DFT results

## orthorhombic CoCu₂Sc₃ in Cmmm
DFT-r2SCAN results
G-modulus: 42.8 GPa
Young's modulus E: 112 GPa
Poisson's ratio: 0.30
crystal density: 5.37 g/cc
K: 95.3 GPa
universal elastic anisotropy index: 0.37

## triclinic Ca₅(AsO₄)₃F (calcium arsenate fluoride) in P1̄, holes
HSE06+SOC results
remark: The holes are so heavy that they may hop rather than move in bands, which the calculation assumes
Seebeck coefficient at 900 K and a carrier concentration of 1e+18 cm⁻³: 867 μV/K
Seebeck coefficient at 900 K and a carrier concentration of 1e+19 cm⁻³: 668 μV/K
Seebeck coefficient at 900 K and a carrier concentration of 1e+20 cm⁻³: 470 μV/K
Seebeck coefficient at 900 K and a carrier concentration of 1e+21 cm⁻³: 271 μV/K

## orthorhombic BaS₂ (barium disulfide) in Immm
DFT-HSE06 results
theoretical bandgap energy: 1.97 eV
expt.: BaS2 (C2/c): band gap 2.7 eV (film, 295 K, optical transmission)

## hexagonal Al₃RhSc₂ in P6₃/mmc
DFT-r2SCAN results
plasma frequency ω_p: 2.16 eV
v_F,rms: 3.41 ×10⁵ m/s
interconnect figure of merit ρλ: 39.1 ×10⁻¹⁶ Ω m²
lowest plasma frequency ω_p: 1.59 eV
maximum Drude plasma frequency: 2.99 eV
ρλ product along the best axis: 21.4 ×10⁻¹⁶ Ω m²

## tetragonal As₂Fr₂O₈Th in I4₁/amd
DFT-r2SCAN results
electric field gradient V_zz at As: -1.78 ×10²¹ V/m²
As quadrupolar asymmetry parameter η_Q: 0.69
magnitude of C_Q(As): 13.4 MHz
highest ν_NQR(As): 7.22 MHz

## orthorhombic Al₃Au₂Ba in Cmcm
DFT-r2SCAN results
electric field gradient V_zz at Ba: -7.72 ×10²¹ V/m²
Ba quadrupolar asymmetry parameter η_Q: 0.01
magnitude of C_Q(Ba): 44.1 MHz
highest ν_NQR(Ba): 22.0 MHz

## hexagonal Cr₃N(101̄1) in P6₃22, without spin polarization
DFT-PBEsol results
surface formation energy: 2.76 J m⁻²

## half-Heusler BiMgNi(1 0 0), top layer Ni, then MgBi and, on the other side, top layer MgBi, then Ni
DFT-r2SCAN results
average surface formation energy: 1.09 J m⁻²
half the trace of the mean surface stress tensor (tensile positive): 0.2 N/m

## monoclinic CaS₂Sn in P2₁/m, conduction-band electrons
r2SCAN+SOC results
remark: The undoped crystal's own electrons and holes change the coefficient by 10 μV/K or more up to 10¹⁸ per cm³ at 900 K, and the second set's often at heavier doping and lower temperature too. Those values hang on the gap, and on giving electrons and holes the same relaxation time. r2SCAN usually makes a gap too narrow. HSE06 gives these bands a gap of 0.81 eV
peak thermoelectric power factor per relaxation time at 600 K: 10 ×10¹⁰ W/(m K² s)
peak thermoelectric power factor per relaxation time at 900 K: 22 ×10¹⁰ W/(m K² s)

## hexagonal TiSe₂ (titanium diselenide) in P6₃mc, ε_biax = +1.6% in the (0001) plane, all other strains zero
rVV10 results
lowest Γ-point phonon frequency excluding acoustic modes (imaginary reported as negative): 18.82 1/cm

## rhombohedral sulfur, (0001) plane strained biaxially by +0.75%
HSE06+D3 results
strain perpendicular to the (0001) plane: -0.588 %

## tetragonal Li₂MnPt₉ in P4/mmm
DFT-r2SCAN results
bulk elastic modulus: 208 GPa